Calculations on La2AgAl3 (space group #194) with r²SCAN yield an imaginary part of the interband dielectric function at 0.5 eV of 60, an imaginary part of the interband dielectric function at 0.75 eV of 55, an imaginary part of the interband dielectric function at 1 eV of 39, an imaginary part of the interband dielectric function at 1.25 eV of 37, an imaginary part of the interband dielectric function at 1.5 eV of 26 and an imaginary part of the interband dielectric function at 2 eV of 27.

With r²SCAN+rVV10, we obtain for amorphous Hf58La25Al17 oxide (remark: a learned potential made the glass) a dens. of 7.663 g cm⁻³, a Young's modulus E of 114 GPa, a mean cationic coordination number ⟨CN⟩ of 6.19, a mean bond distance of 2.188 angstrom and a formation energy of -3.67 eV atom⁻¹.

With r²SCAN+rVV10, we obtain for ZnO (11-20) with a NaAlF4 (010) overlayer an interfacial work of separation of 0.458 J/m^2, a shortest interfacial contact distance of 2.26 angstrom and a potential step due to the interface dipole of -0.999 eV.

Calculations on Sc4MgIn5 (space group #123) with r²SCAN yield a ħω_p of 4.02 eV, a square root of the mean-square Fermi velocity of 4.77 ×10⁵ m/s, a resistivity–mean free path product (ρλ) of 16.4 ×10⁻¹⁶ Ω m², a minimum unscreened plasma frequency of 3.52 eV, a highest plasma frequency ωp in any direction of 4.24 eV and a resistivity–mean free path product along the best axis of 14.7 ×10⁻¹⁶ Ω m².

With r²SCAN, we obtain for Ba2PdPt3Sn4 (space group #115) a D(EF) with spin-orbit interaction of 0.48 per eV per atom.

With r²SCAN, we obtain for Ag3VO4 (space group C2/c) a first-neighbor distance r(V–O) of 1.72 angstrom and a first-neighbor distance r(Ag–O) of 2.16 angstrom.

With r²SCAN, we obtain for NaPdNp2Se4 (space group #63) a ⟨q_Bader⟩(Na) of 0.89 e, a ⟨q_Bader⟩(Pd) of -0.17 e, a ⟨q_Bader⟩(Np) of 1.78 e and a ⟨q_Bader⟩(Se) of -1.07 e.

With r²SCAN, we obtain for AuCu3-type TmIn3 an elastic stiffness constant C11 of 94.1 GPa, an elastic stiffness constant C12 of 47.0 GPa and an elastic stiffness constant C44 of 27.2 GPa.

Calculations on Pb2CeCrO6 (space group #14) with r²SCAN+U yield a magnetization of 0.17 T.

With r²SCAN, we obtain for LaCu2Ag2 (space group #139) a σ_abs/V for a small spherical nanoparticle in water at λ = 400–700 nm of 26 μm²/μm³ and a σ_abs/V for a small spherical nanoparticle in water at λ = 700–1350 nm of 3.9 μm²/μm³.

Calculations on CrNb12O10 (space group #123) (double counting: following, bands: pbesol, kelvin: 600) with PBEsol+DMFT at 600 K yield a DMFT magnetic-ion character of the band-edge states (lesser of the two edge values, 0 if there is no gap or a broad band defines it) of 0.00 %.

When NaInO2 (R-3m) is measured, a = 3.235 Å (rhombohedral delafossite, hexagonal setting). With r²SCAN, we obtain for NaInO2 (space group R-3m) an a-axis lattice constant of 3.244 angstrom and a lattice parameter c of 16.353 angstrom.

With r²SCAN+U, we obtain for CsMn2V2O7Cl (space group Pma2) a modulus of the vanadium nuclear quadrupole coupling e²Qq/h of 3.14 MHz, a highest V NQR frequency of 0.662 MHz, an EFG Vzz (Cl) of -6.82 ×10²¹ V/m², an asymmetry parameter of the electric field gradient at Cl of 0.74, a modulus of the chlorine nuclear quadrupole coupling e²Qq/h of 13.5 MHz and a highest Cl NQR frequency of 7.32 MHz.

Calculations on magnesia (space group #72) (at 300 K) with r²SCAN yield a median phonon MFP for thermal transport of 91 nm, a median group velocity of heat-carrying phonons of 5.1 km s⁻¹ and a median phonon lifetime (heat-carrying modes) of 16 ps.

Calculations on LiNb3O8 (space group P21/c) (at 300 K) with r²SCAN yield a lattice contribution to the thermal conductivity along a within one grain of size 100 nm of 2.0 W m⁻¹ K⁻¹, a lattice thermal conductivity along the b axis within a single 100 nm grain of 2.8 W m⁻¹ K⁻¹ and a lattice thermal conductivity along the c axis within a single 100 nm grain of 1.8 W m⁻¹ K⁻¹.

With r²SCAN, we obtain for a neutral platinum vacancy in MoRhPt (space group #107) (27-atom cell) an average outward displacement of the defect's nearest neighbors of -0.022 angstrom and a largest atomic shift in the host crystal of 0.066 angstrom.

Calculations on positive charge carriers (holes) in MgZn3Se4 (space group #215) with PBEsol on HSE06 bands + SOC yield a drift mobility at 300 K of 49 cm²/(V s), a weighted mobility (T = 300 K) of 66 cm²/(V s), a D(300 K) of 1.3 cm²/s, a transport relaxation time τ at 300 K of 22 fs, an acoustic-mode share of the electrical resistance to the nearest 5 per cent of 10 and a conductivity effective mass m*c at T = 300 K of 0.80 m_0.

Calculations on a tungsten vacancy in WMoS4 (space group #35) (in the growth that favours it most) with r²SCAN+rVV10 with HSE06 band edges yield a formation energy (charge -4, Fermi level at VBM) of 8.36 eV.

Calculations on AuInTe2 (space group #115) with r²SCAN+rVV10 yield a heat of formation of -0.24 eV atom⁻¹.

Calculations on CdTi2C (space group #8) with HSE06 yield a calculated VBM–CBM gap of 0.00 eV.

Calculations on Na5GeP3 (space group #14) with HSE06 yield a magnetization M of 0.00 Bohr magnetons per atom.

Calculations on Sr2CoAuIn4 (space group #38) with r²SCAN+rVV10 yield a heat of formation of -0.39 eV atom⁻¹.

With r²SCAN+rVV10, we obtain for BiPoI (space group #156) a single-layer strain on separation from the parent crystal of 0.0 %, a center-to-center distance between adjacent layers in the bulk of 6.98 angstrom and a min. interlayer contact length of 4.00 angstrom.

Calculations on monolayer GaSe on Y(0001) with r²SCAN+rVV10 (remark: the sheet didn't stay whole) yield an unrelaxed interfacial cleavage energy of 4.580 J/m^2, a vertical distance between the monolayer and the surface of 1.876 angstrom, a contact work function of 3.238 eV and a vacuum level shift on adding the 2D layer of 2.279 eV.